DFT results

Ca3PdAg8 [R3m, no. 160]
functional: r2SCAN
volume: 21 Å³ per atom

bismuth vanadate (BiVO4) [C222_1, no. 20]
functional: r2SCAN
volume: 16 Å³ per atom
measured: BiVO4 (Pbcn): volume = 13.51 Å³/atom (diffraction)

Sr6Au2P [Pnnm, no. 58]
functional: r2SCAN
volume: 41 Å³ per atom

Cs5RbAu2O [I4mm, no. 107]
functional: r2SCAN
volume: 43 Å³ per atom

KInGe2O6 [C2/c, no. 15]
functional: r2SCAN
volume: 13 Å³ per atom

CoBTe3 [P2_1, no. 4]
functional: r2SCAN+rVV10
volume: 22 Å³ per atom

La2AsN [P4/mmm], +2.4% uniaxial strain along [110]
functional: PBEsol+D3(BJ)
volume: 23 Å³ per atom

ScBiS3 [P-1, no. 2], P-1 ordering, 75% unlike pairs
functional: PBEsol
volume: 24 Å³ per atom

Na4In3SbSe8 [R-3m, no. 166]
functional: r2SCAN+rVV10
volume: 24 Å³ per atom

TiVAl6 [P4/mmm, no. 123]
functional: PET-MAD-S 1.6 (machine-learned potential)
volume: 15 Å³ per atom

ZnMg3S3Se [R3m, no. 160], +0.5% biaxial strain parallel to (11-20)
functional: SevenNet-l3i5+D3(BJ) (machine-learned potential)
volume: 22 Å³ per atom

Rb3U2Ge2O11 [P21/c]
functional: r2SCAN+U
volume: 18 Å³ per atom

SrNb2O4 [Pbcm]
functional: r2SCAN
volume: 13 Å³ per atom

ramsdellite-type titanium dioxide
functional: vdW-DF3-opt1
volume: 11 Å³ per atom
measured: volume = 11.43 Å³/atom (diffraction)

NiGaF6 [R-3], spins alternating (10-11) planes
functional: PBEsol
volume: 11 Å³ per atom

Pd2In [Pnma]
functional: PET-OMAD-S (machine-learned potential)
volume: 16 Å³ per atom

ZnGa2Al4 [P21/m]
functional: r2SCAN
volume: 17 Å³ per atom

Li2PbThSe4 [P2/m]
functional: r2SCAN+rVV10
volume: 25 Å³ per atom

Rb3CuHg2Cl9 [C2/m, no. 12]
functional: r2SCAN+U+rVV10
volume: 27 Å³ per atom

UWN4 [P4/mmm], +1.5% biaxial strain in the (001) plane
functional: HSE06
volume: 11 Å³ per atom

Sn5S4Se [I4/m]
functional: PET-OMat-S (machine-learned potential)
volume: 26 Å³ per atom

ZrAgAu2 [Pmmn, no. 59]
functional: r2SCAN
volume: 18 Å³ per atom

YbRu2Si2 [I4/mmm]
functional: PBEsol
volume: 16 Å³ per atom

hafnium triselenide (HfSe3) [P2_1/m, no. 11], under uniaxial strain of -1.5% in the [010] direction
functional: r2SCAN+D3(BJ)
volume: 23 Å³ per atom